DFT results

We ran r2SCAN on PdPt$_2$Cu$_2$ in Cmmm and found that its volume is 14 Å³ per atom.
We ran HSE06 on Ta$_2$W$_2$Mo in I4mm (uniaxially strained by +3% along [100]) and found that its volume is 17 Å³ per atom.
When Na$_4$Cu$_3$FeO$_8$ in P2/m is calculated with r²SCANh, the volume is 11 Å³ per atom.
When Ru$_2$Ir$_9$Co in P4/mmm is calculated with MACE-MPA-0 (machine-learned potential), the volume is 14 Å³ per atom.
When MoAgZn$_2$ in P4/mmm is calculated with r2SCAN, the volume is 15 Å³ per atom.
When GeS2 (Fdd2) is measured, the volume is 24.82 Å³/atom (diffraction). When orthorhombic germanium disulfide in Fdd2 is calculated with RPBE (remark: it relaxed far from the starting structure), the volume is 32 Å³ per atom.
When MgAg$_2$F$_8$ in I422 is calculated with HSE06, the volume is 13 Å³ per atom.
We ran r2SCAN on Ti$_3$Ni$_5$ in Ibam and found that its volume is 12 Å³ per atom.
We ran PBEsol on ZrAl3-type Pd$_3$In ((100) plane strained biaxially by +2%) and found that its volume is 16 Å³ per atom.
When Sc4InC2S in P-6m2 is calculated with r2SCAN, the volume is 17 Å³ per atom.
We ran r2SCAN on Cs3PbF6 in P21/c and found that its volume is 24 Å³ per atom.
When Zr$_2$TiWN$_4$ in C2/m ((100) plane strained biaxially by -1%) is calculated with r2SCAN, the volume is 11 Å³ per atom.
We ran r2SCAN on a random mixed crystal of Cu$_3$V$_{1.5}$P$_{0.5}$O$_8$ in P$\bar{1}$ and found that its volume is 12 Å³ per atom.
When Ir4Cu3 in R3 (at 20 GPa) is calculated with r2SCAN, the volume is 12 Å³ per atom.
When Hf$_2$GaC in R$\bar{3}$m is calculated with PET-MAD-S 1.6 (machine-learned potential), the volume is 16 Å³ per atom.
Experimentally, ErFe4B (P6/mmm) has a volume of 12.77 Å³/atom (diffraction). When ErFe4B in P6/mmm is calculated with r2SCAN, the volume is 13 Å³ per atom.
Experiment gives Cd3As2 (I41/acd) a volume of 25.36 Å³/atom (100 K, diffraction). We ran r²SCANh on Cd3As2 in I41/acd and found that its volume is 26 Å³ per atom.
We ran PBEsol on yttrium oxytelluride (Y$_2$O$_2$Te) in I4/mmm (under an applied pressure of 2.5 GPa) and found that its volume is 18 Å³ per atom.
When Ag2HgSeCl2 in Cmc21 is calculated with r²SCAN+rVV10, the volume is 24 Å³ per atom.
When ScMo$_5$ in P4/mmm is calculated with HSE06, the volume is 16 Å³ per atom.
When Sc$_2$RuNi in Fm$\bar{3}$m is calculated with HSE06, the volume is 16 Å³ per atom.
When ordered Mg$_{2.5}$Zn$_{0.5}$NiSbTe$_2$ in R3m is calculated with r²SCAN+rVV10, the volume is 22 Å³ per atom.
When nickel orthotitanate (Ni$_2$TiO$_4$) in P4$_1$22 is calculated with r2SCAN, the volume is 10 Å³ per atom.
We ran r2SCAN on AcCuSeS in P21/c and found that its volume is 23 Å³ per atom.
We ran r²SCAN+rVV10 on Sc(AsF$_6$)F$_2$ in P2$_1$ and found that its volume is 15 Å³ per atom.
When Na$_2$CdSnTe$_4$ in I$\bar{4}$ is calculated with r2SCAN, the volume is 38 Å³ per atom.
When Cs$_2$Th$_2$SnTe$_6$ in C2/m is calculated with r²SCAN+rVV10, the volume is 44 Å³ per atom.
We ran r²SCAN+rVV10 on magnesium indium telluride (MgIn$_2$Te$_4$) in I$\bar{4}$ and found that its volume is 35 Å³ per atom.
When Ta$_2$Pd$_3$Te$_5$ in Pnma is calculated with r²SCAN+rVV10, the volume is 25 Å³ per atom.
We ran r2SCAN on SrCa$_3$Pd in Amm2 and found that its volume is 37 Å³ per atom.
We ran PBEsol on Pb$_4$HgTe$_5$ in I4/mmm and found that its volume is 32 Å³ per atom.
When RbCa$_2$Cl$_5$ in Immm (under an applied pressure of 1.5 GPa) is calculated with r²SCAN+D3(BJ), the volume is 25 Å³ per atom.